r²SCAN gives TiMnB [P6̄2m] a magnetic moment of 0.5 μB per atom.

r²SCAN predicts that Cs2PbGe [Ibca] has a magnetic moment of 0.0 μB per atom.

HSE12s gives AlNiO3 [R3c] (on the lattice of TiNiO3) a magnetic moment of 0.2 μB per atom.

r²SCAN gives grossite CaAl₄O₇ a magnetic moment of 0.0 μB per atom.

r²SCAN gives TiCu₅Zn₆ [Immm] a magnetic moment of 0.0 μB per atom.

r²SCAN predicts that Hg2CdTe2Se [Cmc21] has a magnetic moment of 0.0 μB per atom.

r2SCAN+U+rVV10 predicts that CuPd₂Cl₆ [C2/c] has a magnetic moment of 0.0 μB per atom.

r²SCAN gives Y₄Sc₃Rh₂ [C2/m] a magnetic moment of 0.0 μB per atom.

r²SCAN gives Pd₅B₂ [C2/c] a magnetic moment of 0.0 μB per atom.

r2SCAN+rVV10 gives Mn₂Fe₂Ni [I4mm] (+0.5% uniaxial strain along [001]) a magnetic moment of 2.8 μB per atom.

r²SCAN gives LaZrZn₄ [P6/mmm] a magnetic moment of 0.0 μB per atom.

r²SCAN predicts that U2VS6 [P21/c] has a magnetic moment of 0.6 μB per atom.

r²SCAN gives NbNi9Al2 [P4/mmm] a magnetic moment of 0.1 μB per atom.

r²SCAN predicts that Mg₃Ru₂In₅ [Cmcm] has a magnetic moment of 0.0 μB per atom.

r2SCAN+rVV10 predicts that CdAl₃Sb₅ [P3m1] has a magnetic moment of 0.0 μB per atom.

r2SCAN+rVV10 gives C₈H₁₀CuN₆S₂ [P1̄] a magnetic moment of 0.0 μB per atom.

GGA-PBEsol gives MnFe2Si [P4/mmm] a magnetic moment of 1.4 μB per atom. As measured, MnFe2Si (Fm-3m) has a saturation moment per atom of 0.625 μB (isothermal magnetization at 100 K).

r²SCAN gives Ba₈Rh₃Ag₂ [C2/m] a magnetic moment of 0.0 μB per atom.

r²SCAN predicts that MnTeSe [F4̄3m] has a magnetic moment of 0.0 μB per atom.

r²SCAN gives GdInWO₆ [Pna2₁] (remark: the magnetic order is undecided) a magnetic moment of 0.0 μB per atom.

r2SCAN+U predicts that K₂Cu₃CoF₁₂ [P1̄] has a magnetic moment of 0.1 μB per atom.

r²SCAN gives TaMnAl [Cmcm] a magnetic moment of 0.0 μB per atom.

r²SCAN gives EuYbCd₂Sn₂ [P3m1] a magnetic moment of 0.0 μB per atom.

GGA-PBEsol predicts that BaCo₆As₂ [P4/mmm] (+1.6% biaxial strain in the (001) plane) has a magnetic moment of 0.8 μB per atom.